{"formula": "rocksalt potassium chloride", "case": "at 8 GPa", "xc": "PET-OMAD-S (machine-learned potential)", "atomic volume [Å^3/atom]": 23.9, "measured": "KCl (Fm-3m) at ambient pressure: volume 31.15 Å³/atom (diffraction)"}
{"formula": "Ge2MgO6Sr", "sg": "#15", "xc": "r2SCAN", "mass density [g/cm^3]": 4.68, "energy relative to competing phases [meV per atom]": -19, "atomization energy per atom [eV atom⁻¹]": 5.29}
{"formula": "H4KPd2Sr", "sg": "#123", "xc": "PBEsol with the coupling to phonons", "electronic specific heat coefficient γ [mJ/(mol K²)]": 3.94}
{"formula": "NiMnTe", "sg": "F-43m", "xc": "r2SCAN", "mass density [g/cm^3]": 7.45, "atomization energy per atom [eV atom⁻¹]": 3.71, "density of states at the Fermi level [per eV per atom]": 0.03}
{"formula": "Cl2O7Sm2Ta2", "sg": "#12", "xc": "r2SCAN", "atomic volume [Å^3/atom]": 14.5}
{"formula": "F-Si-O-Si(CH2)(O)-NH2 dimer structure at an applied strain of +0.5%", "xc": "VASP (PBE, half hole)", "ΔBE(N 1s) [eV]": 0.78, "left-atom Si 2p BE shift [eV]": 2.09}
{"formula": "FeGeNiPt", "sg": "#47", "xc": "r2SCAN", "energy relative to competing phases [meV per atom]": 112, "density of states at the Fermi level [per eV per atom]": 0.38}
{"formula": "CuSi2YZn", "sg": "#119", "xc": "PBE", "bulk elastic modulus [GPa]": 101}
{"formula": "CuAl2AsN4", "sg": "I-4", "xc": "r2SCANh", "atomic volume [Å^3/atom]": 10.6}
{"formula": "SSe5Sn3", "case": "two-dimensional (2D) nanosheet, -1% biaxial strain in its plane", "xc": "PBE", "calculated Eg [eV]": 0.86}
{"formula": "AsBaCu", "sg": "#194", "xc": "r2SCAN+rVV10", "magnetization M [μB per atom]": 0.00}
{"formula": "strontium disilicide", "sg": "#164", "xc": "PBE", "heat of formation [eV atom⁻¹]": -0.36, "measured": "SrSi2 (I41/amd): formation enthalpy -120.9 kJ/mol (298 K, Knudsen effusion mass spectrometry and weight loss)"}